Computed values

Formula  Symmetry  System  Method  Remark  Result  experiment
tetragonal Rb2TeI6 (101) surface  -  terminated by I over RbI  r²SCAN+rVV10  -  azimuthally averaged tensile surface stress 0.0 N/m  -
MnCs4Br6  R-3c  -  r²SCAN+U+rVV10  -  distance to the convex hull 21 meV per atom; density ρ 4.08 g cm⁻³  -
Sr2CoMoO6  Fm-3m  -  r²SCAN+U  -  maximum sphere-projected spin moment 2.61 μ_B  -
MgTlRbCl6  P312  -  r²SCAN+rVV10  -  Cl quadrupolar coupling magnitude 22.4 MHz; highest NQR transition frequency for Cl 12.0 MHz  -
K2SbB3O8  P21/c  -  r²SCAN + SOC  -  energy separation of the spin-split valence bands 0.00 meV; linear spin-splitting coefficient for holes 0.00 eV Å; conduction-band spin splitting 0.00 meV; conduction band spin splitting parameter α_c 0.00 eV Å  -
C6H6KNaO7  P-1  holes  HSE06 + SOC  -  maximum PF/τ at room temperature 22 ×10¹⁰ W/(m K² s); maximum PF/τ at 600 K 19 ×10¹⁰ W/(m K² s)  -
Y2ScInN4  P4/mmm  -  DFT-HSE06  -  theoretical bandgap 0.72 eV  -
mixed-valence perovskite AuCsBr3  -  negative charge carriers (e⁻)  HSE06 + SOC  -  S at carrier concentration 1e+18 cm⁻³ and T = 900 K -172 uV/K; S at carrier concentration 1e+19 cm⁻³ and T = 900 K -388 uV/K; S at carrier concentration 1e+20 cm⁻³ and T = 900 K -213 uV/K; S at carrier concentration 1e+21 cm⁻³ and T = 900 K -54 uV/K  -
MoWS2Te2  P2/m  2D sheet, 2 ML  r²SCAN+D3(BJ)  -  cleavage energy E_cl 0.46 J/m²  -
ZrAuGa  P63mc  -  PET-OMat-S (machine-learned potential)  -  bulk modulus B_0 118 GPa  -
La2Ca2Sb2N  I4/mmm  -  r²SCAN+rVV10  -  PDOS(E_F) of calcium 3d orbitals per eV per atom of Ca 0.17; PDOS(E_F) of lanthanum 5d orbitals per eV per atom of La 1.20; PDOS(E_F) of lanthanum 4f orbitals per eV per atom of La 0.10; PDOS(E_F) of antimony 5s orbitals per eV per atom of Sb 0.002; PDOS(E_F) of antimony 5p orbitals per eV per atom of Sb 0.051; PDOS(E_F) of nitrogen 2p orbitals per eV per atom of N 0.090  -
TlMgSm  P-62m  -  DFT-r2SCAN  -  volume 26.3 A^3/atom  volume 25.92 Å³/atom (diffraction)
SrC4H4O6·H2O  P21  -  DFT-HSE06  -  theoretical smallest direct gap 6.56 eV  -
Pt3ScSr2As4  P-4m2  -  DFT-r2SCAN  -  PDOS(E_F) of strontium 4d orbitals per eV per atom of Sr 0.13; PDOS(E_F) of scandium 3d orbitals per eV per atom of Sc 0.47; PDOS(E_F) of platinum 5d orbitals per eV per atom of Pt 0.28; PDOS(E_F) of arsenic 4s orbitals per eV per atom of As 0.026; PDOS(E_F) of arsenic 4p orbitals per eV per atom of As 0.25  -
Nb9Pd26Au  I4/mmm  -  r²SCAN+SOC  -  electronic DOS in a window of about ±0.4 eV centered on the Fermi energy 0.482 states/eV per atom  -
Co3Ni2Rh6Be2Al3  P4/mmm  double counting: fixed, kelvin: 600  PBEsol+DMFT at 600 K with a fixed double counting  -  magnetic-ion character at the poorer band edge in DMFT, set to 0 if gapless or if a wide band determines the gap 0.00 %  -
Al5CoIr4 (110) surface  P4/mmm  slab thickness = 4.2 Å  DFT-PBEsol  -  mean nearest-neighbour (NN) spacing 2.508 angstrom; film thickness (nucleus to nucleus) 2.280 angstrom; smallest interatomic separation 2.425 angstrom  -
Al4Fe5Gd  Pmmm  -  DFT-r2SCAN  -  bulk modulus B_0 106 GPa  -
cubic BaF2  Fm-3m  -  r²SCAN+rVV10  -  energy of cohesion 5.56 eV per atom  cohesive energy 366.7 kcal/mol
Ta2NiMg2O8 (100) surface  C2/c  terminated by Mg over O, from the bulk band edges  r²SCAN+U  -  E_vac − E_CBM 2.02 eV  -
C32H34N2O2Se2  P-1  -  DFT (LDA)  doubtful: it includes the strain energy of another functional's geometry  ΔH_f -0.14 eV per atom  -
CoCuF4 (110) surface  Cmmm  terminated by a half layer of Cu over F, from the bulk band edges  DFT-HSE06  -  surface IP 7.59 eV  -
LiSr2BeB3O8  P21/c  T/K = 300  DFT-r2SCAN  -  κ_lat 1.1 W/(m·K); isotope-pure lattice thermal conductivity (LTC) 1.1 W/(m·K); lattice thermal conductivity at a grain size of 100 nm 1.0 W/(m·K); phonon thermal diffusivity 0.50 mm²/s; isochoric volumetric heat capacity 2.24 MJ/(m³ K)  -
Cu3PdSc4  P4/mmm  -  DFT-r2SCAN  -  unscreened plasma energy of the conduction electrons 5.40 eV; lowest of the three principal unscreened plasma energies 5.16 eV; ħω of the lowest plasmon 12.64 eV; localised surface plasmon Q factor (−ε_1/ε_2) for 633 nm light 0.53; solar absorptance of an opaque sample 39 %; visible light transmittance of a 10 nm film 55 %  -